Calculated properties

Compound  Space group  Theory  Result  lab value
tetragonal NiSbO$_{4}$  I4$_{1}$md, No. 109  r²SCAN+U  net magnetic moment 0.17 μB per atom  -
alpha-boron suboxide  -  r²SCAN+rVV10  bulk modulus 238 GPa  bulk modulus = 230 GPa (polycrystal)
orthorhombic Cs$_{2}$H(SH)  Amm2, No. 38  r2SCAN meta-GGA  density 3.46 g/cm³; energy above competing phases 98 meV/atom; cohesive energy 2.44 eV/atom  -
monoclinic K$_{2}$PdICl$_{4}$  P2$_{1}$/c, No. 14  r2SCAN meta-GGA  formation energy -1.38 eV per atom  -